crystal  space group  case  method  remark  result  observed
K2MnF4 (potassium tetrafluoromanganate(II))  Fmmm  on the lattice of Rb2MnF4  mBJ  -  largest spin moment on one atom 4.631 μB  unstrained K2MnF4 (K2NiF4 type, I4/mmm): ordered moment 4.54 μB (single crystal, for Mn, 4.2 K, neutron scattering)
MoSTe on HfS2  -  -  r2SCAN+rVV10  unreliable, as it has next to no gap  binding energy 16.4 meV/Å²; spacing 3.62 Å; interface dipole -0.512 eV  -
sylvanite (AuAgTe4)  -  positive charge carriers (holes)  r2SCAN+SOC  The undoped crystal's own electrons and holes change the coefficient by 10 μV/K or more up to 10²⁰ per cm³ at 300 K, up to 10²⁰ at 600 K and up to 10²⁰ at 900 K, and the second set's often at heavier doping and lower temperature too. Those values, of which some even have their sign reversed, hang on the overlap, and on giving electrons and holes the same relaxation time. r2SCAN can close a real gap. HSE06 gives these bands a gap of 0.05 eV  Seebeck coefficient at 900 K (doping 1e+18 per cm³) -8 μV/K; Seebeck coefficient at 900 K (doping 1e+19 per cm³) -3 μV/K; Seebeck coefficient at 900 K (doping 1e+20 per cm³) 47 μV/K; Seebeck coefficient at 900 K (doping 1e+21 per cm³) 104 μV/K  -
ZnErCsSe3  Cmcm  Mn substituting for Zn (Mn_{Zn})  r2SCAN+rVV10 with HSE06 band edges  -  zero phonon line (hole capture at charge -1) 2.78 eV; relaxation energy (hole capture at charge -1) 0.37 eV; mean phonon energy (hole capture at charge -1) 18 meV; emission peak if radiative (hole capture at charge -1) 2.40 eV  -
Cs3PaU2Te6  C2/m  -  r2SCAN+rVV10  -  states at Fermi level with spin-orbit coupling 0.35 per eV per atom  -
ScIn(BO3)2  R-3  -  HSE  -  calculated least direct gap 6.28 eV; calculated band gap with spin-orbit coupling 5.99 eV  -
ordered Ba0.5Ca0.5Ag5  Pmmm  -  r²SCAN  -  daylight through a 10 nm film 49 %; width of hyperbolic range 0.00 eV; mean interband ε2 from 800 to 2500 nm 27  -
Ca6ZrO8  Fm-3m  -  r2SCAN+rVV10  -  volume 14 Å³/atom  -
CoSb3Se3S5  Cm  -  PBEsol+DMFT  -  largest lasting moment of a d shell in the paramagnet 0.186 μB; largest instantaneous moment of a d shell 1.338 μB; mass enhancement of the quasiparticles 1.085  -
IrNi3La2P4  P-4m2  -  r²SCAN  -  resistivity times mean free path along worst axis 37.9 ×10⁻¹⁶ Ω m²; spin polarisation of current 28 %  -
IrRu4Nb4  I4/mmm  -  r²SCAN  -  calculated band gap 0.0 eV  -
KH2PO4  Cc  -  HSE  -  calculated band gap 7.2 eV  KH2PO4 (tetragonal paraelectric, I-42d): band gap 7.6 eV